Computed values

Task: estimate the r²SCAN result for the (110) monoclinic Bi1 Lu1 O4 surface [No. 15] (terminated by O over Bi).
Answer: mean in-plane tensile surface stress -1.3 N/m

Task: estimate the r²SCAN result for tetragonal In1 Pt2 Sc1 [No. 123].
Answer: EFG Vzz (Sc) 0.94 ×10²¹ V/m², scandium electric field gradient (EFG) asymmetry parameter 0.03, Sc quadrupolar coupling magnitude 4.99 MHz, highest ν_NQR(Sc) 1.07 MHz, EFG Vzz (In) -6.02 ×10²¹ V/m² and indium electric field gradient (EFG) asymmetry parameter 0.01

Q: What does r²SCAN+rVV10 give for monoclinic zinc diacetate dihydrate [No. 15]?
A: The me* at 6° from the ab-plane normal is 0.97 m₀, the effective mass mn* for electrons 6° away from the a axis is 1.5 m₀ and the electron effective mass along [010] is 5.2 m₀.

Task: estimate the r²SCAN result for rhombohedral Ba2 Ge1 O6 Sn1 [No. 166].
Answer: enthalpy of formation -2.4 eV atom⁻¹

Task: estimate the r²SCAN + SOC result for orthorhombic CH₃Cl₃Sn [No. 62].
Answer: VB spin splitting 0.00 meV, spin-splitting coefficient αVB 0.00 eV Å, SOC-induced conduction-band spin splitting 0.00 meV and spin-splitting parameter α of the conduction band 0.00 eV Å

Q: What does r²SCAN give for tetragonal Cu1 Ge4 La2 Mn3 [No. 115]?
A: The ρλ along the worst axis is 59.6 ×10⁻¹⁶ Ω m².

Q: What does r²SCAN give for Hf2ZrN4 [Cmcm]?
A: The calculated direct band gap is 0.49 eV and the calculated SOC-corrected band gap is 0.25 eV.

Task: estimate the r²SCAN result for PdAuSn6 [R-3].
Answer: V/N 25 Å^3/atom

Task: estimate the HSE result for the (100) tetragonal Al2 O1 Y4 surface [No. 139] (film 4.5 angstroms in thickness) (remark: doubtful: it includes the strain energy of another functional's geometry).
Answer: surface formation energy 1.1 J/m²

Task: estimate the optB88-vdW result for rhombohedral As2 Cd1 Na4 [No. 166].
Answer: V/N 28 Å^3/atom

Task: estimate the HSE06 + SOC result for electrons in ScIrGe [Pnma].
Answer: S at carrier concentration 1e+18 cm⁻³ and T = 600 K 21 μV/K, S at carrier concentration 1e+19 cm⁻³ and T = 600 K 19 μV/K, S at carrier concentration 1e+20 cm⁻³ and T = 600 K -2 μV/K and S at carrier concentration 1e+21 cm⁻³ and T = 600 K -87 μV/K

Task: estimate the r²SCAN result for orthorhombic Ga3 La1 Y1 [No. 63].
Answer: 5d-projected electron count per La site in the occupied bands 2.0, EF-referenced center of mass of the occupied La 5d partial DOS -1.74 eV, 4f-projected electron count per La site in the occupied bands 0.1, EF-referenced center of mass of the occupied La 4f partial DOS -1.35 eV, 4d-projected electron count per Y site in the occupied bands 1.8 and EF-referenced center of mass of the occupied Y 4d partial DOS -1.57 eV

Q: What does r²SCAN+SOC give for the (11-20) surface of PdPt2Sb2 [R-3m] (8.0 Å film) (remark: doubtful: it includes the strain energy of another functional's geometry)?
A: The surface formation energy is 1.2 J/m².

Task: estimate the r²SCAN result for orthorhombic Al1 Nb1 Zn1 [No. 74].
Answer: EFG Vzz (Nb) 2.14 ×10²¹ V/m², niobium electric field gradient (EFG) asymmetry parameter 0.63, Nb quadrupolar coupling magnitude 16.5 MHz, highest ν_NQR(Nb) 2.67 MHz, EFG Vzz (Zn) 1.36 ×10²¹ V/m² and zinc electric field gradient (EFG) asymmetry parameter 0.57

Task: estimate the GGA-PBEsol result for cubic Rh7 Ti1 [No. 225] (biaxial ε∥ = +3%, (001) plane).
Answer: V/N 14 Å^3/atom

Q: What does r²SCAN+rVV10 give for monoclinic Ge1 Rb1 S3 Tl2 [No. 12]?
A: The mean atoms-in-molecules (AIM) charge on Rb is 0.81 e, the mean atoms-in-molecules (AIM) charge on Tl is 0.58 e, the mean atoms-in-molecules (AIM) charge on Ge is 1.06 e and the mean atoms-in-molecules (AIM) charge on S is -1.01 e.

Q: What does r²SCAN give for tetragonal Ga2 Nb1 Zn1 [No. 123]?
A: The electronic density of states at the Fermi level N(EF) is 0.41 per eV per atom.

Task: estimate the r²SCAN+rVV10 result for tetragonal In3 Sn1 Te4 Zr4 [No. 115].
Answer: r2SCAN+rVV10 work of adhesion to SrTiO₃(001) 0.50 J/m² and wetting ratio with the (001) surface of SrTiO₃ calculated using r2SCAN with rVV10 nonlocal correlation 0.42

Task: estimate the r²SCAN+rVV10 result for the (010) orthorhombic scandium sesquiselenide surface [No. 70].
Answer: surface ionisation energy 5.6 eV

Task: estimate the r²SCAN+U result for orthorhombic Ni11 O13 Zn2 [No. 71].
Answer: elastic modulus c44 92.1 GPa, elastic modulus c55 116 GPa and elastic modulus c66 91.9 GPa

In the lab, Sr2VO4 (I4/mmm) shows a volume of 13.22 Å³/atom (diffraction).
Q: What does r²SCAN+U give for alpha-Sr₂VO₄ [No. 139]?
A: The V/N is 13 Å^3/atom.

Q: What does r²SCAN+U give for monoclinic Ce1 Cl6 In1 Tl2 [No. 14]?
A: The V/N is 33 Å^3/atom.

Q: What does r²SCAN give for monoclinic O1 P1 Sb1 Sc3 [No. 11]?
A: The real part of the dielectric function at 633 nm is 9.6 and the imaginary part of the dielectric function at 633 nm is 7.4.

Task: estimate the HSE result for a Hf substitutional on Ga in zinc-blende gallium monoarsenide [No. 216].
Answer: donor ionization energy (0/1+) 0.00 eV

Task: estimate the r²SCAN result for orthorhombic K1 Li1 Pu1 S3 [No. 63].
Answer: EFG Vzz (K) 0.41 ×10²¹ V/m², potassium electric field gradient (EFG) asymmetry parameter 0.55, K quadrupolar coupling magnitude 0.597 MHz, highest ν_NQR(K) 0.313 MHz, EFG Vzz (Li) -0.054 ×10²¹ V/m² and lithium electric field gradient (EFG) asymmetry parameter 0.83

Task: estimate the r²SCAN+rVV10 result for monoclinic B1 P2 Rb3 [No. 15].
Answer: mean on-site interatomic force constant (IFC) for Rb 29 N/m, mean on-site interatomic force constant (IFC) for B 294 N/m and mean on-site interatomic force constant (IFC) for P 164 N/m

Task: estimate the r²SCAN result for monoclinic Bi1 Na1 O8 Se2 [No. 12].
Answer: E_above_hull 23 meV per atom, atomization energy per atom 3.66 eV atom⁻¹, mass density 4.61 g/cm^3 and E_form (SOC) -1.015 eV atom⁻¹

Q: What does r²SCAN-L give for cubic Fe3 Ir1 N1 [No. 221]?
A: The total magnetic moment per atom is 1.8 μ_B/atom.

Task: estimate the r²SCAN result for monoclinic Ca3 O9 Si2 Zr1 [No. 14].
Answer: Si a-axis RMS displacement at 298 K 0.065 angstrom, √⟨u_b²⟩ of Si at 298 K 0.068 angstrom, √⟨u_c²⟩ of Si at 298 K 0.067 angstrom, O a-axis RMS displacement at 298 K 0.094 angstrom, √⟨u_b²⟩ of O at 298 K 0.102 angstrom and √⟨u_c²⟩ of O at 298 K 0.089 angstrom

Q: What does r²SCAN give for orthorhombic Ca2 Ga1 In6 [No. 65]?
A: The ρλ along the worst axis is 16.6 ×10⁻¹⁶ Ω m².

Task: estimate the HSE result for trigonal Bi2 Ca2 Se5 [No. 164].
Answer: calculated band-gap energy 1.8 eV

Task: estimate the r²SCAN result for triclinic Co1 Ge1 Np1 [No. 2].
Answer: EFG Vzz (Co) -0.90 ×10²¹ V/m², cobalt electric field gradient (EFG) asymmetry parameter 0.33, Co quadrupolar coupling magnitude 9.11 MHz, highest ν_NQR(Co) 1.93 MHz, EFG Vzz (Ge) 1.80 ×10²¹ V/m² and germanium electric field gradient (EFG) asymmetry parameter 0.09